Simulation summary

With r²SCAN, we obtain for thortveitite-type Sc₂Ge₂O₇ in C2/m, #12 (remark: without LO-TO splitting) a highest-frequency Γ mode without LO–TO splitting of 1032 cm⁻¹.
Calculations on Ba1 O4 U1 in Pbcm, #57 with r²SCAN (remark: without LO-TO splitting) yield a highest-frequency Γ mode without LO–TO splitting of 755 cm⁻¹.
Calculations on Be2SSe in I-42d (at 4 GPa) with r²SCAN (remark: without LO-TO splitting) yield a highest-frequency Γ mode without LO–TO splitting of 664 cm⁻¹.
Calculations on Ge1 O4 Sc2 in Fd3̄m, #227 with SevenNet-0 (machine-learned potential) (remark: without LO-TO splitting) yield a highest-frequency Γ mode without LO–TO splitting of 517 cm⁻¹.
With HSE06, we obtain for Nb4 Ni3 in P6/mmm, #191 (remark: without LO-TO splitting) a highest-frequency Γ mode without LO–TO splitting of 338 cm⁻¹.
Calculations on Cs1 Nb1 O3 in P4mm, #99 with r²SCAN (remark: without LO-TO splitting) yield a highest-frequency Γ mode without LO–TO splitting of 863 cm⁻¹.
With r²SCAN+U, we obtain for Co1 Ni1 O6 Y2 in P2₁/c, #14 (remark: without LO-TO splitting) a highest-frequency Γ mode without LO–TO splitting of 605 cm⁻¹.
With PET-MAD-S 1.6 (machine-learned potential), we obtain for ZrTiCo2Cu2In2 in P-4m2 (-1.6% biaxial strain in the (110) plane) (remark: without LO-TO splitting) a highest-frequency Γ mode without LO–TO splitting of 241 cm⁻¹.
Calculations on Ba2PtCuSb2 in P-6m2 with r²SCAN (remark: without LO-TO splitting) yield a highest-frequency Γ mode without LO–TO splitting of 181 cm⁻¹.
Calculations on Li1 Mo1 O6 P1 in P2₁/c, #14 with r²SCAN (remark: without LO-TO splitting) yield a highest-frequency Γ mode without LO–TO splitting of 1142 cm⁻¹.
Calculations on AgCuMgSnTe4 in I-4 (+2% uniaxial strain along [001]) with PBEsol (remark: without LO-TO splitting) yield a highest-frequency Γ mode without LO–TO splitting of 256 cm⁻¹.
Calculations on Pb3 Pd2 Zr1 in Fmm2, #42 with r²SCAN (remark: without LO-TO splitting) yield a highest-frequency Γ mode without LO–TO splitting of 154 cm⁻¹.
Calculations on ordered inverse spinel Mg₂MnO₄ with r²SCAN+U (remark: without LO-TO splitting) yield a highest-frequency Γ mode without LO–TO splitting of 707 cm⁻¹.
With r²SCAN, we obtain for Mg2FeH6 in Fm-3m (remark: without LO-TO splitting) a highest-frequency Γ mode without LO–TO splitting of 1971 cm⁻¹. Experimentally, Mg2FeH6 (Fm-3m) has a highest zone-centre phonon of 1873 cm⁻¹ (Raman and inelastic neutron scattering).
Calculations on As1 Cs2 F5 O1 in I4mm, #107 with MACE-MPA-0 (machine-learned potential) (remark: without LO-TO splitting) yield a highest-frequency Γ mode without LO–TO splitting of 811 cm⁻¹.
With PBEsol, we obtain for Al3 In2 N3 P2 in R3m, #160 (remark: without LO-TO splitting) a highest-frequency Γ mode without LO–TO splitting of 695 cm⁻¹.
With r²SCAN, we obtain for CsNaPdH2 in I4mm (-1.5% biaxial strain in the (001) plane) (remark: without LO-TO splitting) a highest-frequency Γ mode without LO–TO splitting of 1755 cm⁻¹.
With PBEsol, we obtain for Ba1 Mg1 Si1 in Pnma, #62 (remark: without LO-TO splitting) a highest-frequency Γ mode without LO–TO splitting of 260 cm⁻¹.
With r²SCAN+D3(BJ), we obtain for Pt2 S2 Se4 Ti1 in P3m1, #156 (1 GPa) (remark: without LO-TO splitting) a highest-frequency Γ mode without LO–TO splitting of 332 cm⁻¹.
With r²SCAN, we obtain for Al1 Bi1 In1 Sb1 in Pmm2, #25 (biaxially strained by -0.8% in the (010) plane) (remark: without LO-TO splitting) a highest-frequency Γ mode without LO–TO splitting of 299 cm⁻¹.
Calculations on Cs1 Cu1 Na4 O2 Se1 in P4/mmm, #123 with r²SCAN (remark: without LO-TO splitting) yield a highest-frequency Γ mode without LO–TO splitting of 661 cm⁻¹.
Calculations on Rb2LiTiF6 in Immm with r²SCAN+U (remark: has imaginary modes; without LO-TO splitting) yield a highest-frequency Γ mode without LO–TO splitting of 506 cm⁻¹.
With PBEsol, we obtain for Al2 Au1 Nb1 in P4/mmm, #123 (biaxially strained by +1% in the (100) plane) (remark: without LO-TO splitting) a highest-frequency Γ mode without LO–TO splitting of 327 cm⁻¹.
With r²SCAN, we obtain for Br1 H1 O1 Sr1 in C2/m, #12 (remark: without LO-TO splitting) a highest-frequency Γ mode without LO–TO splitting of 3791 cm⁻¹.
With MACE-MPA-0 (machine-learned potential), we obtain for Nb5 V2 in R3̄m, #166 (remark: without LO-TO splitting) a highest-frequency Γ mode without LO–TO splitting of 226 cm⁻¹.
With r²SCAN, we obtain for ordered Sn₀.₅Ge₀.₅S₂ in I4̄, #82 (biaxially strained by +4.5% in the (100) plane) (remark: without LO-TO splitting) a highest-frequency Γ mode without LO–TO splitting of 383 cm⁻¹.
With r²SCAN, we obtain for L12 Mn₃Ge (remark: without LO-TO splitting) a highest-frequency Γ mode without LO–TO splitting of 277 cm⁻¹.
Calculations on Al1 Cu1 Se2 in P4₂/m, #84 (under biaxial strain of +2.25% in the (001) plane, other dimensions fixed) with PBEsol (remark: without LO-TO splitting) yield a highest-frequency Γ mode without LO–TO splitting of 426 cm⁻¹.
With r²SCAN, we obtain for Nd3 O7 Sb1 in Cmcm, #63 (remark: has imaginary modes; without LO-TO splitting) a highest-frequency Γ mode without LO–TO splitting of 758 cm⁻¹.
Calculations on Nb1 Pt1 Si1 in P4/nmm, #129 with HSE06 (remark: without LO-TO splitting) yield a highest-frequency Γ mode without LO–TO splitting of 452 cm⁻¹.
With MACE-MPA-0 (machine-learned potential), we obtain for ordered Hf₁.₅Ti₀.₅Pd in P4mm, #99 (under biaxial strain of -2.4% in the (001) plane, other dimensions fixed) (remark: without LO-TO splitting) a highest-frequency Γ mode without LO–TO splitting of 254 cm⁻¹.
With SevenNet-l3i5 (machine-learned potential), we obtain for kesterite Cu₂ZnSnS₄ (remark: without LO-TO splitting) a highest-frequency Γ mode without LO–TO splitting of 315 cm⁻¹. As measured, it has a highest zone-centre phonon of 352 cm⁻¹ (single crystal, polarised Raman scattering).